NiThF₆ (Fm3̄m, cubic)
functional: r²SCAN+U
energy above hull: 101 meV/atom
density: 4.43 g/cm³
formation energy with spin-orbit coupling: -3.549 eV/atom

CaNbF₆ (C2, monoclinic)
functional: HSE06
sizes of the largest moments within atomic spheres (Nb): 0.50 μB

silver thioarsenate (Pmn2₁, orthorhombic)
functional: r2SCAN
volume: 22.5 Å³/atom
lab value: volume 22.33 Å³/atom (diffraction)

NiPd₄ZnGa₂ (P4/mmm, tetragonal)
functional: r2SCAN
electrons per atom (filled shells, Ga 4s): 1.2
band centre from the Fermi level (filled shells, Ga 4s): -7.43 eV
electrons per atom (filled shells, Ga 4p): 2.4
band centre from the Fermi level (filled shells, Ga 4p): -4.01 eV

ScAlCO (P6₃mc, hexagonal), +0.8% uniaxial strain along [1-100]
functional: PBEsol
lowest optical phonon at the zone centre (negative if imaginary): 121.5 cm⁻¹
mean lattice thermal conductivity at 300 K: 23.73 W/(m K)
lattice thermal conductivity across the c axis at 300 K: 25.39 W/(m K)
lattice thermal conductivity along the c axis at 300 K: 20.41 W/(m K)
mean lattice thermal conductivity at 300 K with a single isotope of each element: 23.75 W/(m K)

α-silver(II) sulfate (C2/c, monoclinic)
functional: r2SCAN
effective density of valence states at 300 K: 1.3e+20 per cm³
distance to the next valence band of its spin: 0.04 eV
distance to the valence top of the other spin: 0.01 eV

CsKZrS₃ (C2/c, monoclinic), Cs_K defect
functional: HSE06
transition level above valence band (+2/0): 0.74 eV
transition level below conduction band (+2/0): 2.26 eV

RbNaIn2Si2 (P4mm)
functional: HSE06
remark: doubtful: it includes the strain energy of another functional's geometry
formation energy: 0.06 eV/atom